{"compound": "ordered Ba0.5Sr0.5Pb3", "space_group": "Fm-3m", "method": "DFT (r2SCAN)", "volume [Å³ per atom]": 32.3}
{"compound": "ordered Mg0.25Cd0.75B2", "space_group": "P6/mmm", "method": "OFR2", "volume [Å³ per atom]": 10.7}
{"compound": "SrZn2MoN4", "space_group": "P3_121", "method": "DFT (r2SCAN)", "volume [Å³ per atom]": 13.6}
{"compound": "ordered Na0.5Li0.5YF4", "space_group": "Cmcm", "method": "DFT (r2SCAN)", "volume [Å³ per atom]": 12.6, "measured": "volume = 12.46 Å³/atom (293 K, diffraction)"}
{"compound": "RhPdPtSb", "space_group": "P4/nmm", "method": "DFT (r2SCAN)", "volume [Å³ per atom]": 15.9}
{"compound": "ordered GeTe1.5S0.5", "space_group": "C2", "method": "DFT-PBEsol", "volume [Å³ per atom]": 29.6}
{"compound": "Cs (cesium)", "space_group": "I4_1/amd", "method": "DFT (r2SCAN)", "volume [Å³ per atom]": 126.1, "measured": "Cs (Im-3m): volume = 111.66 Å³/atom (78 K, diffraction)"}
{"compound": "KBaTiF6", "space_group": "C2/c", "method": "r2SCAN+U", "volume [Å³ per atom]": 18.3}
{"compound": "Mg3Rh", "space_group": "Pmmn", "method": "DFT (r2SCAN)", "volume [Å³ per atom]": 17.3, "measured": "Mg3Rh (P63cm): volume = 18.62 Å³/atom (diffraction)"}
{"compound": "WCr2PtN", "space_group": "P4/mmm", "method": "TM", "volume [Å³ per atom]": 12.2}
{"compound": "RbGa3", "space_group": "I-4m2", "method": "DFT (r2SCAN)", "volume [Å³ per atom]": 24.7}
{"compound": "Ti2AgCu", "space_group": "P4mm", "method": "hybrid DFT (HSE06)", "volume [Å³ per atom]": 15.6}
{"compound": "Ca3SiO", "space_group": "Imma", "system": "ε_[100] = +1%, uniaxial", "method": "DFT (LDA)", "volume [Å³ per atom]": 19.7, "measured": "unstrained Ca3SiO (Pnma): volume = 20.98 Å³/atom (diffraction)"}
{"compound": "Sn3PbTe4", "space_group": "Pm-3m", "method": "MACE-MPA-0 (machine-learned potential)", "volume [Å³ per atom]": 33.4}
{"compound": "Cr3FeCo4", "space_group": "I4/mmm", "system": "-3% biaxial strain in the (001) plane", "method": "MEAM (force field)", "volume [Å³ per atom]": 11.2}
{"compound": "CuGaCl4", "space_group": "I-4", "method": "DFT (r2SCAN)", "volume [Å³ per atom]": 25.2, "measured": "CuGaCl4 (P-42c): volume = 24.90 Å³/atom (288 K, diffraction)"}
{"compound": "LaRh6Bi4", "space_group": "P-6m2", "method": "DFT (r2SCAN)", "volume [Å³ per atom]": 19.9}
{"compound": "C49 zirconium disilicide", "system": "ε_[100] = -1.5%, uniaxial", "method": "DFT (r2SCAN)", "volume [Å³ per atom]": 16.6, "measured": "unstrained ZrSi2 (Cmcm): volume = 16.79 Å³/atom (diffraction)"}
{"compound": "Tl3U2NpTe6", "space_group": "C2/m", "method": "r2SCAN+rVV10", "volume [Å³ per atom]": 35.6}
{"compound": "HfCr2", "space_group": "Fd-3m", "method": "hybrid DFT (HSE06)", "volume [Å³ per atom]": 14.5}
{"compound": "cesium silver antimony bromide double perovskite", "method": "r2SCAN+rVV10", "volume [Å³ per atom]": 34.5}
{"compound": "Ti8Ga4N", "space_group": "P6_3/mmc", "method": "DFT (r2SCAN)", "volume [Å³ per atom]": 15.8}
{"compound": "Na2NiIn2O5", "space_group": "R3m", "method": "r2SCAN+U", "volume [Å³ per atom]": 11.8}
{"compound": "weberite-type Gd3NbO7", "space_group": "Cmcm", "method": "DFT (r2SCAN)", "volume [Å³ per atom]": 13.7}
{"compound": "ordered Cs0.5Na0.5Li2Bi", "space_group": "P3m1", "method": "hybrid DFT (HSE06)", "volume [Å³ per atom]": 31.2}
{"compound": "BeTe (beryllium telluride)", "space_group": "F-43m", "method": "HSE06+D3", "volume [Å³ per atom]": 21.3}
{"compound": "LaMg3Ge2", "space_group": "C2/m", "method": "DFT (r2SCAN)", "volume [Å³ per atom]": 22.5}
{"compound": "Rb3SrCd2Br9", "space_group": "P-3m1", "method": "r2SCAN+rVV10", "volume [Å³ per atom]": 35.2}
{"compound": "MnRhAl", "space_group": "P4/mmm", "method": "DFT (r2SCAN)", "volume [Å³ per atom]": 13.8}
{"compound": "Hg2SeTe", "space_group": "P-4m2", "method": "Stillinger-Weber (force field)", "volume [Å³ per atom]": 30.8}
{"compound": "Sc3ZrC2", "space_group": "R-3m", "method": "DFT (r2SCAN)", "volume [Å³ per atom]": 17.5}
{"compound": "ordered Cd0.4Zn0.6O", "space_group": "I-4m2", "method": "DFT-PBEsol", "volume [Å³ per atom]": 13.3}